ScInSnCl6 (P312) was studied in r2SCAN+rVV10, where its formation enthalpy equals -1.71 eV per atom.
Y2Au3Ge (Pmm2) was studied in r2SCAN, where its formation enthalpy equals -0.86 eV per atom.
HgRb4Se3 (Cc) was studied in r2SCAN+rVV10, where its formation enthalpy equals -1.08 eV per atom.
Within PET-OMat-S (machine-learned potential), BeCdMg4Te6 (Cm) is found to have a formation enthalpy of -0.71 eV per atom.
Within LDA, C3Ta2Ti4 (P3m1) (remark: doubtful: it includes the strain energy of another functional's geometry) is found to have a formation enthalpy of -0.66 eV per atom.
Within r2SCAN+rVV10, K3Np2Se6Tl (C2/m) is found to have a formation enthalpy of -1.46 eV per atom.
ilmenite NiTiO3 (R-3) was studied in BEEF-vdW, with its ensemble's spread, where its formation enthalpy equals -2.10 eV per atom. Experiment gives it a formation enthalpy of -1202 kJ/mol, or -2.492 eV/atom (298 K, Kubaschewski's thermochemical tables).
Within MACE-MPA-0 (machine-learned potential), Al4IrLu2Ni (C2/m) (2/2 superlattice) is found to have a formation enthalpy of -0.76 eV per atom.
Within r2SCAN, B2Ir (P63/mmc) is found to have a formation enthalpy of -0.06 eV per atom.
Within r2SCAN+U, Ba4O12SrU3 (C2) is found to have a formation enthalpy of -3.44 eV per atom.
Cr2Ir5Ru (Amm2) was studied in r2SCAN, where its formation enthalpy equals -0.19 eV per atom.
Within r2SCAN+rVV10, BaCu2SSe3Sn (P1) is found to have a formation enthalpy of -0.86 eV per atom.
Within MACE-MPA-0 (machine-learned potential), B2Ir3Pu (P6/mmm) is found to have a formation enthalpy of -0.58 eV per atom.
LuAu4In (Cmmm) was studied in PET-OMat-S (machine-learned potential), where its formation enthalpy equals -0.55 eV per atom.
A statistically disordered mixed crystal of MnAl1−xGax (x = 0.75) (P4/mmm) was studied in r2SCAN, where its formation enthalpy equals -0.26 eV per atom.
CGe3Si2 (Cm) was studied in LDA (remark: doubtful: it includes the strain energy of another functional's geometry), where its formation enthalpy equals 0.22 eV per atom.
Within HSE06, BaGe4O9 (P321) is found to have a formation enthalpy of -1.98 eV per atom.
Zn2TiO4 (P4322) was studied in r2SCANh, where its formation enthalpy equals -2.40 eV per atom. In experiments on it, the formation enthalpy is -1649.8 kJ/mol (tetragonal, 298 K).
Fe4O5 (Cmcm) was studied in LDA, where its formation enthalpy equals -1.23 eV per atom.
Cu2K2SSe (Amm2) was studied in r2SCAN+rVV10, where its formation enthalpy equals -0.81 eV per atom.
Within r2SCAN, Al6As7B (R3m) is found to have a formation enthalpy of -0.45 eV per atom.
O39Pd2Zn35 (P3) was studied in HSE06, where its formation enthalpy equals -1.40 eV per atom.
Ga2PdPt2Y (P-3m1) was studied in r2SCAN, where its formation enthalpy equals -1.01 eV per atom.
Ca2Fe4O12SbY (P-1) was studied in r2SCAN+U, where its formation enthalpy equals -2.38 eV per atom.
Bi2OS2 (Cmc21) was studied in r2SCAN, where its formation enthalpy equals -0.71 eV per atom.
Co3IrSc2 (R-3m) was studied in PBEsol, where its formation enthalpy equals -0.52 eV per atom.
Ba2O4Ti (P21/c) was studied in HSE06+D3, where its formation enthalpy equals -3.21 eV per atom. When Ba2O4Ti (P21/c) is measured, the formation enthalpy is -2233.4 kJ/mol (monoclinic, 298 K).
Cu3Pt4Sn (I4/mmm) was studied in r2SCAN, where its formation enthalpy equals -0.30 eV per atom.
Within r2SCAN, AgCoIO6 (C2) is found to have a formation enthalpy of -0.55 eV per atom.
CH3N3O2Se (P-1) was studied in r2SCAN+D3(BJ), where its formation enthalpy equals 0.06 eV per atom.
HfCoPdIn (P4/nmm) was studied in r2SCAN (remark: doubtful: it includes the strain energy of another functional's geometry), where its formation enthalpy equals -0.53 eV per atom.
Within r2SCAN, C2LiO6Yb (C2/c) is found to have a formation enthalpy of -2.17 eV per atom.